First-principles data

| Formula | Symmetry | Case | Functional | Remark | Computed bandgap [eV] | measured |
|---|---|---|---|---|---|---|
| monoclinic RuTlNaBr6 | C2 | - | HSE | - | 1.20 | - |
| triclinic SnCuO3 | P-1 | - | r2SCAN+rVV10 | - | 1.49 | - |
| tetragonal CdMgS2 | P-4m2 | -3.6% isotropic strain within the (001) plane | B3LYP | - | 3.43 | - |
| triclinic SnLi3B5O10 | P-1 | - | HSE | - | 4.90 | - |
| CoPdRh2O6 | Cmmm | - | HSE | - | 0.00 | - |
| tetragonal Ni2ZrSiGe | I4mm | - | TM | - | 0.00 | - |
| tetragonal K3RbH4 | I4/mmm | - | HSE | - | 4.14 | - |
| Cs3Au2I | P4/mmm | - | N12-SX | - | 2.07 | - |
| monoclinic Co2La6C | C2/m | - | r2SCAN+rVV10 | - | 0.00 | - |
| monoclinic SnAg2SrSe2S2 | C2 | - | HSE | - | 0.81 | - |
| tetragonal GaBa3O5 | I4/mcm | - | HSE | - | 0.00 | - |
| monoclinic Al3GaN2Sb2 | Pm | - | sX-LDA | - | 0.00 | - |
| orthorhombic Ag4Ca3Si4 | Immm | - | r²SCAN | - | 0.00 | - |
| tetragonal Mg14PbCaTe16 | P-4m2 | - | G0W0 with spin-orbit coupling | - | 2.36 | - |
| orthorhombic CuCoWTi | Pmmm | [001] axis strained uniaxially by +1% | HISS | - | 0.00 | - |
| trigonal Al3Li2NaSb2Te2Br2 | P3m1 | - | HSE | - | 0.00 | - |
| monoclinic Se3Te2 | Cc | +3.6% isotropic strain within the (001) plane | DD-r2SCANH | - | 1.59 | Te0.4Se0.6 (alloy, P3121): band gap = 1.25 eV (film, transmittance and reflectance) |
| C26H18F8N4O8 | P-1 | - | HSE | - | 4.35 | - |
| ThTcI | R-3m | - | HSE | - | 0.00 | - |
| orthorhombic ScYSe3 | Cmcm | - | DD-r2SCANH with spin-orbit coupling | - | 0.97 | - |
| orthorhombic Tb2B2C3 | Cmmm | - | GGA-PBEsol | - | 0.00 | - |
| orthorhombic Zn4Hf3Mg | Pmmm | - | r²SCAN | - | 0.00 | - |
| monoclinic TaWAs3(001) slab | C2/m | 8.0 Å slab | HSE | - | 0.00 | - |
| rhombohedral Bi3AsTe3S3 | R3m | - | rev-vdW-DF2 | - | 0.22 | - |
| tetragonal Ho2Ba3O5Cl2 | I4/mmm | - | HSE | 4f levels left out | 5.16 | - |
| Na3Mn3GeO8 | C2/m | - | HSE | - | 3.16 | - |
| NiAs-type CuSn | P6_3/mmc | +1.2% isotropic strain within the (10-10) plane | HSE03 | - | 0.00 | - |
| monoclinic FeGeSe | P2_1/c | - | r²SCAN | - | 0.52 | - |
| trigonal Au3PdRbC6N6 | P312 | - | GGA-PBEsol | - | 0.00 | - |
| rhombohedral PuTlSe2 | R-3m | - | HSE | - | 1.88 | - |
| tetragonal Mg2B24C | P-4n2 | - | GW (G0W0 from r2SCAN) | - | 3.59 | - |
| tetragonal GaCuBr4 | P-42c | - | HSE | - | 3.31 | - |